First-principles data

With DFT-PBE, we obtain for chalcopyrite GaAgTe₂ a mean atomic volume of 31.5 Å³ per atom. Experiment gives GaAgTe2 (I-42d) a volume of 29.51 Å³/atom (diffraction). With PW91, we obtain for the (110) surface of rock-salt SrTe (Fm-3m) (11.7 Å film) a surface ionization energy of 4.05 eV. With DFT-PBE, we obtain for the MoSiC₂ (11-20) surface (P6₃mc) (film thickness 6.2 Å) a DOS within ~0.2 eV of EF of 0.425 states/eV per atom. With DFT (r2SCAN), we obtain for NaInF4 (I41/amd) a calculated density of 4.96 g/cm^3. Calculations on Cd₃B₂O₆ (R-3c) (start: r²SCAN) with GW (G₀W₀@r²SCAN) yield a calculated band-gap energy of 3.93 eV. Calculations on ZnBeSeTe (R3m) (-1% isotropic strain within the (0001) plane) with DFT-PBEsol yield a lattice strain Δd/d0 of the (0001) planes of 0.574 %. Calculations on CdBi₂PbO₆ (R-3) with vdW-DF3-opt2 yield a calculated density of 8.69 g/cm^3. With the Bethe-Salpeter equation (on r²SCAN's bands), we obtain for scheelite-type VLuO₄ a total oscillator strength of the lowest bright exciton of 0.41 per nm³, a ΔEST of 144.3 meV, an oscillator strength of the first bright exciton along its strongest polarization direction of 1.2 per nm³, a lowest singlet exciton binding energy from the Bethe–Salpeter equation of 0.991 eV and an energy of the first bright exciton relative to the lowest singlet exciton of 399 meV. Calculations on cubic CsMnF3 (Pm-3m) with r²SCAN+U+rVV10 yield a magnetic moment of 0.00 μB per atom. With DD-r²SCANH with spin-orbit coupling, we obtain for BiSbBr₆ (R3) a calculated band-gap energy of 3.04 eV. Calculations on La8Ni2Sb5 (I-4) with DFT (r2SCAN) yield a calculated density of 6.61 g/cm^3, an atomization energy per atom of 4.61 eV atom⁻¹ and a density of states at the Fermi level of 0.87 per eV per atom. Calculations on D022 Al₃V (I4/mmm) with DFT (LDA) yield a heat of formation of -0.29 eV atom⁻¹. Experiment gives Al3V (I4/mmm) a formation enthalpy of -111 kJ/mol (at 298 K, by calorimetry). With rev-vdW-DF2, we obtain for HfClF₃ (Cmcm) a mean atomic volume of 17.4 Å³ per atom. With r²SCAN+U, we obtain for Na₂Ni₃O₈ (P-1) a calculated density of 3.54 g/cm^3 and a density of states at the Fermi level of 0.36 per eV per atom. With DFT (r2SCAN), we obtain for IrNi₂Si (Imma) a highest magnetic moment on any atom of 0.39 μB, a μ0M of 0.21 T, a Fermi-level spin polarization magnitude of 24 % and an energy advantage of parallel spin alignment over the best alternative arrangement of 8.5 meV per magnetic atom. Calculations on rock salt CaSe (under 6 GPa) with PET-OMAD-S (machine-learned potential) (remark: without LO-TO splitting) yield a maximum zone-center phonon frequency (no LO-TO splitting) of 220 1/cm. When CaSe (Fm-3m) at ambient pressure is measured, the highest zone-centre phonon is 168 cm⁻¹ (single crystal, infrared reflection). Calculations on B1 ZnO (under 3 GPa) with WC yield an effective mass of electrons of 0.19 mₑ. In the lab, ZnO (P63mc) at ambient pressure shows an electron mass of 0.24 m_e (298 K). With an independent-particle absorption spectrum (r²SCAN, shifted to HSE06's gap), we obtain for CrAsO4 (I41md) (gap: HSE06, wavelength: 589, thickness: 500) a calculated optical absorption edge minus bandgap of 1.08 eV, a polarization anisotropy of the absorption onset of 0.12 eV, an optical absorption coefficient α at 589 nm of 0.00 per μm, a theoretical maximum solar cell efficiency for a film 500 nm thick of 2.5 %, a RI at 589 nm of 2.19 and a birefringence at 589 nm of 0.177. With PBEsol, we obtain for Ir on BO2-ended BaZrO3 at −2% strain, with Sr and Ti in its skin an equivalent dead-layer thickness of 0.223 Å of SiO₂ and a work of separation of 3.41 J m⁻². With strained cells' stresses (r²SCAN+rVV10), we obtain for ordered GeTe₀.₅Se₀.₅ (P6₃mc) (temperature: 600, bands: hse06, carriers: holes, doping: 19) a longitudinal elastic stiffness given to AMSET of 60 GPa. With PBE+D3(BJ), we obtain for SnCdO₂ (I4mm) (lattice fixed to that of MgSnO₂) an elastic stiffness c11 of 110.6 GPa, an elastic stiffness c12 of 133.6 GPa, an elastic stiffness c13 of 101.2 GPa, an elastic stiffness c33 of 220.5 GPa and an elastic stiffness c44 of 6.08 GPa. With DFT-PBE, we obtain for ordered Ga₀.₅Al₀.₅P (P-4m2) (remark: without LO-TO splitting) a maximum zone-center phonon frequency (no LO-TO splitting) of 424 1/cm. Calculations on MnSrSi (P4/nmm) with DFT (r2SCAN) yield a calculated density of 4.03 g/cm^3, a signed distance to the hull of all other phases (positive above) of -53 meV atom⁻¹, an atomization energy per atom of 3.69 eV atom⁻¹ and a density of states at the Fermi level of 0.03 per eV per atom. Calculations on PtSi₂As₂ (Cc) with r²SCAN+rVV10 yield a calculated density of 7.12 g/cm^3, a signed distance to the hull of all other phases (positive above) of 13 meV atom⁻¹, an atomization energy per atom of 4.75 eV atom⁻¹ and a density of states at the Fermi level of 0.01 per eV per atom.